## C11H9N3O2S (space group P21)
HSE06 results
calculated min. direct gap: 1.89 eV
calculated band gap with SOC: 1.71 eV

## BaCaTe2 (space group C2/m, monoclinic)
HSE06 results
calculated min. direct gap: 2.63 eV
calculated band gap with SOC: 1.90 eV
calculated SOC-corrected minimum direct gap: 2.44 eV

## LaAlGeO5 (space group C2/c)
HSE06 results
calculated min. direct gap: 5.50 eV
calculated band gap with SOC: 5.49 eV

## Cs3KCdCl6 (space group R-3c, rhombohedral)
HSE06 results
calculated min. direct gap: 5.69 eV
calculated band gap with SOC: 5.58 eV

## CaScOsO6 (space group P-31c, trigonal)
HSE06 results
calculated min. direct gap: 0.98 eV

## boron subarsenide (space group Pmna, orthorhombic)
HSE06 results
calculated min. direct gap: 1.83 eV
experiment: B6As (R-3m): smallest direct gap = 3.46 eV (film, room-temperature spectroscopic ellipsometry)

## TeSe (space group P1, triclinic)
HSE06 results
calculated min. direct gap: 0.72 eV
calculated band gap with SOC: 0.54 eV
experiment: Se0.5Te0.5 (alloy, P3121): optical gap = 0.75 eV (approximate, nominal composition, optical absorption)

## C12H15Cl2NO2S (space group Cc)
HSE06 results
calculated min. direct gap: 4.83 eV
calculated band gap with SOC: 4.82 eV

## CoHfF6 (space group R-3)
HSE06 results
calculated min. direct gap: 5.26 eV
calculated band gap with SOC: 5.21 eV

## BaGa2GeO6 (space group C2/c, monoclinic)
HSE06 results
calculated min. direct gap: 4.37 eV
calculated band gap with SOC: 4.32 eV

## AgAsSe2 (space group R-3, rhombohedral)
HSE06 results
calculated min. direct gap: 1.77 eV
calculated band gap with SOC: 1.63 eV
experiment: AgAsSe2 (rocksalt (B1), Fm-3m): band gap = 0.9 eV

## Rb3DyY2Se6 (space group C2/m, monoclinic)
HSE06 results
remark: 4f levels left out
calculated min. direct gap: 3.26 eV

## Mg2V3O8 (space group P63mc, hexagonal)
HSE06 results
calculated min. direct gap: 2.48 eV

## NaMgPS4 (space group I-4)
HSE06 results
calculated min. direct gap: 4.06 eV

## KAgMgCl4 (space group P21/m, monoclinic)
HSE06 results
calculated min. direct gap: 4.80 eV
calculated band gap with SOC: 4.72 eV

## Li2MgRhO4 (space group P2/m, monoclinic)
HSE06 results
calculated min. direct gap: 1.38 eV